Simulation summary

crystal & space group & system & measured & functional & remark & result \\
\hline
NaCN2H (sodium hydrogen cyanamide) & Pbcm, #57 & (111) slab & - & r2SCAN & - & surface formation energy 0.28 J/m2 \\
WMoSe2S2 & P3m1 & at 300 K & - & r2SCAN+rVV10 & - & κ_ph ∥ a 81 W/mK; phonon thermal conductivity along b 81 W/mK; κ_L,c 0.97 W/mK \\
ZrTi2PtN & P4/mmm, #123 & - & - & r2SCAN & - & N 2p orbital occupancy per atom 4.1; N 2p-band center vs. E_F (occupied states) -5.40 eV \\
a-Al–Ca–O (26.1 at.% Al, 17.4 at.% Ca and 56.5 at.% O) & - & - & - & r2SCAN+rVV10 & a learned potential made the glass & volumetric mass density 2.917 g/cm3; tensile modulus 91.669 GPa; average cation coordination 4.873; average bond length 2.075 Å; energy of formation -3.269 eV/atom \\
ordered Ta0.75Nb0.25Fe2 & R3m, #160 & - & - & r2SCAN + SOC & - & spin-only saturation magnetization μ₀M_s 1.22 T \\
CuWO4 (copper(II) tungstate) & P-1, #2 & - & CuWO4 (triclinic cuproscheelite, P-1): ordered moment 0.67 μB (for Cu) & HSE06 & - & largest unsigned sphere-projected magnetic moment among copper sites 0.76 μ_B \\
Ag2CdGeTe4 & I-42m, #121 & temperature: 300 & - & Boltzmann equation in r2SCAN+rVV10 & - & average phonon linewidth-to-frequency ratio at 300 K from the Boltzmann transport equation with r2SCAN 5.23 %; wave-like tunneling fraction of the lattice thermal conductivity at 300 K from the Boltzmann transport equation with r2SCAN 12.57 % \\
Ca2Pd12Si7 & P-3, #147 & - & - & r2SCAN & - & abs. cross section per particle volume (small sphere in water, 400–700 nm) 19 μm²/μm³; abs. cross section per particle volume (small sphere in water, 700–1350 nm) 5.1 μm²/μm³ \\
LuAlSi & Cmcm, #63 & - & - & r2SCAN & - & wavelength of the reflectance dip 540 nm; dip reflectance 52 % \\
CaYCu2 & Fm-3m & - & - & r2SCAN & - & ħω_p (intraband, unscreened) 5.57 eV; lowest plasmon energy ħω_pl 10.20 eV; negative of the ratio of the real to the imaginary part of the permittivity at 633 nm 0.26; solar absorptance of an opaque sample 36 %; T_vis of a 10 nm film 50 %; average imaginary part of the interband relative permittivity (800–2500 nm) 15 \\
RbBaRhF6 & F-43m & - & - & r2SCAN & - & conduction-band effective mass 2.50 mₑ \\
Ba2Am(BO3)2 & C2/m, #12 & - & - & r2SCAN & - & volume 14.8 Å³/atom \\
ordered Na0.5Li0.5NiF3 & R3, #146 & - & - & HSE06 & - & largest unsigned sphere-projected magnetic moment among nickel sites 1.75 μ_B \\
RbKS & Pnma & - & - & r2SCAN+rVV10 & - & enthalpy of formation -1.27 eV/atom \\
La4PtAu3 & Pmm2 & - & - & r2SCAN & - & real part of the relative permittivity at 633 nm -7.5; absorptive part ε_2 of the complex permittivity for 633 nm light 12 \\
Ti2Cu3Ag3 & P2_1/m, #11 & 2:2 superlattice & - & PBEsol & - & volume 14.6 Å³/atom \\